Values from experiment

| compound | unit cell volume, experimental |
|---|---|
| UBN (Cmcm, 12 atoms per cell, diffraction) | 141 Å³, or 11.75 Å³ per atom |
| Cu4Sn7S16 (rhombohedral, R-3m, hexagonal axes, Z = 3, polycrystal, mechanically alloyed, spark plasma sintered at 700 C) | 1696 Å³, or 20.94 Å³ per atom |
| Sb (A7 rhombohedral (hexagonal axes), R-3m, hexagonal axes, 6 atoms per cell) | 180.4 Å³, or 30.06 Å³ per atom |
| CuSe (P63/mmc, 12 atoms per cell, diffraction) | 231.7 Å³, or 19.31 Å³ per atom |
| FeS2 (pyrite, Pa-3, 12 atoms per cell) | 161 Å³, or 13.42 Å³ per atom |
| Tb (P63/mmc, 2 atoms per cell) | 63.94 Å³, or 31.97 Å³ per atom |
| Mn3Ga (D022, I4/mmm, 8 atoms per cell) | 108.4 Å³, or 13.54 Å³ per atom |
| ZrSiO4 (zircon, I41/amd, 24 atoms per cell) | 262.6 Å³, or 10.94 Å³ per atom |
| EuGa4 (BaAl4 type, I4/mmm, Z = 2) | 210 Å³, or 21.00 Å³ per atom |
| MnSnNi2 (Fm-3m, Z = 4) | 221.7 Å³, or 13.85 Å³ per atom |
| Fe3PO7 (rhombohedral, hexagonal setting, R3m, hexagonal axes, 33 atoms per cell, 300 K, powder X-ray diffraction) | 381 Å³, or 11.54 Å³ per atom |
| Co3B7IO13 (Pca21, 96 atoms per cell, diffraction) | 893.4 Å³, or 9.31 Å³ per atom |
| YZn12 (I4/mmm, Z = 2, diffraction) | 409 Å³, or 15.73 Å³ per atom |
| YMn6Ge6 (P6/mmm, 13 atoms per cell) | 193.4 Å³, or 14.87 Å³ per atom |
| C3H4O5N5 (P-1, Z = 2, 173 K, diffraction) | 343.8 Å³, or 10.11 Å³ per atom |
| C12H10Br2CdN2 (P-1, Z = 1, 295 K, diffraction) | 321 Å³, or 11.89 Å³ per atom |
| CsAlBP2HO9 (P21/c, Z = 4, 295 K, diffraction) | 735 Å³, or 12.25 Å³ per atom |
| NaCrSi2O6 (C2/c, Z = 4, diffraction) | 418.8 Å³, or 10.47 Å³ per atom |
| NbB2 (ε, hexagonal, P6/mmm, Z = 1) | 27.29 Å³, or 9.10 Å³ per atom |
| Fe2Mo3O8 (kamiokite, P63mc, Z = 2) | 291.2 Å³, or 11.20 Å³ per atom |
| K2CdH4Se2O10 (P-1, 38 atoms per cell, diffraction) | 499.3 Å³, or 13.14 Å³ per atom |
| NaInTe2 (I4/mcm, 16 atoms per cell) | 504.5 Å³, or 31.53 Å³ per atom |
| NaMo6Br13 (P-1, 40 atoms per cell, diffraction) | 1098 Å³, or 27.45 Å³ per atom |
| YbMg2Cu9 (hexagonal, ordered CeNi3-derived, P63/mmc, 24 atoms per cell, 300 K, powder x-ray diffraction) | 353.1 Å³, or 14.71 Å³ per atom |